DFT results

monoclinic Ga2 Ir1 La1 (No. 11) by r2SCAN => absolute value of eQV_zz/h at the gallium nucleus 26.4 MHz, highest NQR transition frequency for Ga 13.4 MHz
monoclinic Se4 Sn2 Ta1 Te2 (No. 12) by HSE06+D3(BJ) => DOS within ~0.2 eV of EF 0.204 states/eV per atom
beta-hafnium oxyphosphate, electrons in the conduction band by r²SCAN+SOC => Seebeck coefficient S at T = 600 K and doping concentration 1e+18 cm⁻³ -744 uV/K, Seebeck coefficient S at T = 600 K and doping concentration 1e+19 cm⁻³ -545 uV/K, Seebeck coefficient S at T = 600 K and doping concentration 1e+20 cm⁻³ -347 uV/K, Seebeck coefficient S at T = 600 K and doping concentration 1e+21 cm⁻³ -147 uV/K
amorphous Al76Hf13Zr11 oxynitride with 37% N by r²SCAN with HSE06's shift (remark: a learned potential made the glass) => theoretical Tauc optical gap 3.912 eV, refractive index at 633 nm 2.004
tetragonal Ge1 Te4 Zn2 (No. 121), p-type transport by HSE06+SOC => Seebeck coefficient S at T = 300 K and doping concentration 1e+18 cm⁻³ 470 uV/K, Seebeck coefficient S at T = 300 K and doping concentration 1e+19 cm⁻³ 278 uV/K, Seebeck coefficient S at T = 300 K and doping concentration 1e+20 cm⁻³ 113 uV/K, Seebeck coefficient S at T = 300 K and doping concentration 1e+21 cm⁻³ 32 uV/K
AlScN (Al fraction 0.867) (No. 186), substitutionally disordered alloy by r2SCAN => volume 11 Å3/atom
tetragonal Ca1 Ni2 Y1 (No. 123) by HSE06 => lowest zone-centre optic mode frequency (negative when imaginary) 82.94 cm-1
tetragonal Ca1 La1 N2 Rh2 (No. 115), (001)-oriented surface, half a layer of Ca termination above RhN by r2SCAN => isotropic surface stress f (tensile positive) 0.0 N/m
Na2HgSiO4 (Pc) by r2SCAN => magnetic moment per atom 0.0 μB/atom
Ta₂Si(211) (I4/mcm)/W(110) (Im3̄m) by r²SCAN+rVV10 => work of separation 5.70 J m-2, minimum distance across the interface d_min 2.44 Å, ΔΦ (Ta₂Si relative to W) -0.444 eV
rhombohedral Na1 Nb1 S3 (No. 148) by AM05 => theoretical energy gap 1.4 eV
orthorhombic ordered MgW₀.₅Mo₀.₅N₂ (No. 59) by r2SCAN => formation energy -1.1 eV per atom
inverse spinel cupric ferrite (No. 74) by r²SCAN+U and HSE06 => highest longitudinal-optic (LO) polar mode frequency 719 cm-1
hexagonal Ge1 In1 Sb1 (No. 186) by r2SCAN => lowest zone-centre optic mode frequency (negative when imaginary) 44.84 cm-1
monoclinic GaNbO₄ (gallium orthoniobate) (No. 13) by r2SCAN => volume 11 Å3/atom [experimental value: GaNbO4 (C2): volume 12.59 Å³/atom (diffraction)]
monoclinic Al7 Mg5 O16 (No. 10) by r2SCAN => single-crystal elastic constant C11 320 GPa, single-crystal elastic constant C12 85.1 GPa, single-crystal elastic constant C13 154 GPa, single-crystal elastic constant C22 329 GPa, single-crystal elastic constant C23 149 GPa, single-crystal elastic constant C33 268 GPa
rhombohedral Au2 Ba2 Zn15 (No. 166) by r2SCAN => hyperbolic bandwidth 0.00 eV, interband ε2 averaged over 800–2500 nm 60
tetragonal Cu2 Mn1 Ni1 Te4 (No. 111) by r2SCAN => magnetic moment per atom 0.0 μB/atom
ZrPtSn (P63mc) by r2SCAN => CIELAB lightness L* 77, CIELAB a* -2, CIELAB b* (+ yellow, − blue) 5, CIELAB chroma C* 5
orthorhombic ZrGe (zirconium monogermanide) (No. 62) by r2SCAN => interband ε2 at 3 eV 14, interband ε2 at 5 eV 12
Ni5CuGa4 (P4/mmm) by r2SCAN => average Ni Bader charge -0.28 e, average Cu Bader charge 0.00 e, average Ga Bader charge 0.36 e
monoclinic As1 K3 O3 Se1 (No. 11) by r2SCAN => average K Bader charge 0.85 e, average As Bader charge 2.29 e, average O Bader charge -1.30 e, average Se Bader charge -0.94 e
tetragonal La1 O1 P1 Zn1 (No. 129) by r2SCAN => absolute value of eQV_zz/h at the oxygen nucleus 0.471 MHz, highest NQR transition frequency for O 0.141 MHz
tetragonal Cs3 H5 Zn1 (No. 140), indium dopant on a zinc site (In_{Zn}) by HSE06 (remark: further charges may be stable) => transition level ε(1−/1+) measured from the VBM 2.76 eV, transition level ε(1−/1+) measured down from the CBM 0.94 eV
cubic Mg1 Ti1 Zn2 (No. 225) by r2SCAN => formation energy -0.1 eV per atom
RbMoO3(IO3) (Pna21) by r2SCAN => average Rb Bader charge 0.91 e, average Mo Bader charge 2.80 e, average I Bader charge 2.72 e, average O Bader charge -1.07 e
rhombohedral O12 Sc6 Te1 (No. 148), nitrogen dopant on an oxygen site (N_{O}), frac. coords [0.03, 0.19, 0.88], Wyckoff symbol 18f by r²SCAN with HSE06 band edges (remark: further charges may be stable) => ZPL energy for electron capture by the 0 charge state 3.30 eV, average phonon energy for electron capture in charge state 0 57 meV
monoclinic Co1 Fe1 Ni1 Pt1 (No. 10) by PBEsol => theoretical energy gap 0.0 eV
U2Co3Si (P63/mmc) by LDA => volume 13 Å3/atom
Ba2As2TeO9 (P-1) by r2SCAN => electron Fröhlich parameter αe 6.59, average LO phonon energy 45 meV
tetragonal ordered Mg₀.₈Zn₀.₂Se (No. 119) by PBEsol => lowest zone-centre optic mode frequency (negative when imaginary) 47.52 cm-1, average high-frequency dielectric constant 5.179, average κL at 300 K 10.80 W/(m K), lattice thermal conductivity κ⊥ (normal to c) at 300 K 12.12 W/(m K), Tr(κL)/3 at 300 K with zero isotopic mass variance 11.36 W/(m K), static refractive index n(0) averaged over directions 2.276
monoclinic Co3 Ni1 Pd2 Pt2 (No. 12) by r2SCAN => mean nearest-neighbour (NN) distance of nickel for a coordination number of 12 2.659 Å, mean nearest-neighbour (NN) distance of cobalt for a coordination number of 12 2.659 Å